crystal & space group & case & expt. & functional & remark & result \\
\hline
non-crystalline O₆₀Al₄₀ & - & Ca on the Al site (Ca_Al), E_F = E_VBM, μ_Ca = E(fcc Ca), μ_Al = E(fcc Al), energies per atom, average over sites & - & r2SCAN & the same calculation in HSE06 failed its lab check; a learned potential made the glass & ΔH_f of the defect, charge state 0 3.34 eV; ΔH_f of the defect, charge state -1 3.86 eV \\
In3Ga2P4Sb & R3m & +0.8% biaxial strain in the (0001) plane & - & N12 & - & frequency of the lowest Γ-point optical mode (negative values denote imaginary frequencies) 25.30 1/cm \\
TiNbS₄ (2L) & - & - & - & r2SCAN+rVV10 & this method failed a lab check: work of separation & energy per unit area required to separate the layers 0.347 J m-2 \\
KCuMnS₃ & P2₁/m, no. 11 & - & - & r2SCAN & - & average net Bader charge per K atom 0.83 e; average net Bader charge per Cu atom 0.50 e; average net Bader charge per Mn atom 1.35 e; average net Bader charge per S atom -0.89 e \\
chalcopyrite ZnSiAs₂ & - & - & thermal conductivity = 0.14 W/(cm K) (300 K), thermal conductivity = 14 W/(m K) (300 K) & r2SCAN & - & phononic thermal conductivity κ_ph parallel to the crystallographic a axis at 300 K from the BTE at the r2SCAN level 22.57 W/mK; component of the lattice thermal conductivity tensor along b at 300 K (DFT-r2SCAN, BTE) 22.57 W/mK; lattice thermal conductivity κ_L in the c direction at 300 K from the phonon BTE with the r2SCAN functional 20.92 W/mK; cutoff MFP giving half of the total lattice thermal conductivity at 300 K by the BTE with the r2SCAN meta-GGA 253.4 nm; average lattice thermal conductivity κ_L at 300 K without isotope scattering (Boltzmann transport equation, r2SCAN) 22.89 W/mK; four-phonon (4ph) share of scattering among the phonons responsible for heat transport at 300 K from the Peierls–Boltzmann equation in r2SCAN 9.5 % \\
La₃Pd₂Ag₉ & Immm, no. 71 & - & - & r2SCAN & - & plasma frequency ω_p 3.40 eV; root-mean-square Fermi velocity 4.82 ×10⁵ m/s; electrical resistivity times electron MFP 22.0 ×10⁻¹⁶ Ω m²; minimum plasma energy ħω_p 2.42 eV; maximum plasma energy ħω_p 4.21 eV; resistivity × MFP along the best axis 15.0 ×10⁻¹⁶ Ω m² \\
ordered ScHf₀.₅Zr₁.₅Zn₃ & I4mm, no. 107 & - & - & HSE06 & - & DOS within ~0.4 eV of E_F 0.488 states/eV per atom \\
Cu(C₃H₄O₃N)₂·2H₂O & P1̄, no. 2 & - & - & r2SCAN+rVV10 & - & electron effective mass along an axis tilted 16 degrees from [11̄1̄] 13 m_e; electron effective mass along an axis tilted 17 degrees from [110] 28 m_e \\
C9H9Cl2N3O3S & P-1 & - & - & r2SCAN+rVV10 & - & E_form -0.29 eV atom⁻¹ \\
NH₄BeCl₃ & P1, no. 1 & - & - & r2SCAN+rVV10 & - & nearest-neighbour bond length d(N–H) 1.02 Å; nearest-neighbour bond length d(Be–Cl) 1.96 Å \\
P41212 Ti5Si4(001) on Fm-3m TaC(100) & - & - & - & r2SCAN+rVV10 & - & work per unit area to separate the interface into two free surfaces 2.29 J m-2; minimum distance across the interface d_min 1.90 Å; CPD -0.108 eV \\
La₂NiSb & Pnma, no. 62 & - & - & r2SCAN+rVV10 & - & Ni-site V_zz 10.6 ×10²¹ V/m²; EFG asymmetry (Ni) 0.74; magnitude of C_Q(Ni) 41.6 MHz; frequency of the uppermost Ni NQR line 22.6 MHz; Sb-site V_zz -4.56 ×10²¹ V/m²; EFG asymmetry (Sb) 0.74 \\
C14 HfMn₂ & - & - & a = 5.007, c = 8.237 Å (MgZn2 type (C14)) & PBEsol & - & a 4.833 Å; lattice constant c 8.030 Å \\
Rb₂Na₃ReO₆ & C2/m, no. 12 & Ba on the Rb site (Ba_Rb) & - & DD-RSH-CAM & further charges may be stable & ε(0/+) − E_v 3.71 eV; E_c − ε(0/+) 1.52 eV \\
ordered MgSe₀.₂S₀.₈ & I4/mmm, no. 139 & native Se interstitial (Seᵢ), under the most favorable growth conditions for the defect & - & r2SCAN with HSE06 band edges & - & ΔE_f(q = +2) with the Fermi energy at the VBM 1.79 eV; ΔE_f(q = -1) with the Fermi energy at the VBM 6.91 eV \\
FrFeF₆ & R3̄, no. 148 & in the unit cell of FrOsF₆ & - & r2SCAN & - & frequency of the lowest Γ-point optical mode (negative values denote imaginary frequencies) 19.87 1/cm \\
YTiCo₂ & P4/mmm, no. 123 & - & - & r2SCAN & - & shear modulus G 61.1 GPa; E-modulus 154 GPa; ν 0.26; crystal density 6.58 g/cc; bulk modulus of elasticity 106 GPa; universal anisotropy index A^U 0.17 \\
AgCuAlF₆ & C2/c, no. 15 & - & - & r2SCAN+U & - & Ag-site V_zz 3.41 ×10²¹ V/m²; EFG asymmetry (Ag) 0.80; Cu-site V_zz 29.5 ×10²¹ V/m²; EFG asymmetry (Cu) 0.05; magnitude of C_Q(Cu) 157 MHz; frequency of the uppermost Cu NQR line 78.4 MHz \\
Rh₂NiSb & Pmmn, no. 59 & - & - & r2SCAN+SOC & - & magnetization due to electron spin 0.19 T \\
SrRhAuGa2 & P4/nmm & - & - & r2SCAN & - & small-sphere absorption in water over the 400–700 nm range 21 μm²/μm³; small-sphere absorption in water over the 700–1350 nm range 5.3 μm²/μm³ \\
BaLa₂MnO₆ & P2₁, no. 4 & - & - & r2SCAN+U & - & volume 14.9 Å3/atom \\
Ca₃P₃N₇ & P2/c, no. 13 & at a temperature of 300 K & - & r2SCAN & - & v_median of heat carriers along the axis of smallest κ 1.9 km/s; median relaxation time τ of the heat carriers in the most thermally resistive direction 1.4 ps \\
ordered Hg₀.₂Zn₀.₈Se₀.₈Te₀.₂ & Imm2, no. 44 & - & - & Stillinger-Weber (force field) & without LO-TO splitting & highest phonon wavenumber at q = 0 (without LO–TO splitting) 325 1/cm \\
La₂NiCdO₆ & R3, no. 146 & ordering with R3 symmetry, 43% of pairs unlike & - & optB86b-vdW+U & - & calculated energy gap 1.32 eV \\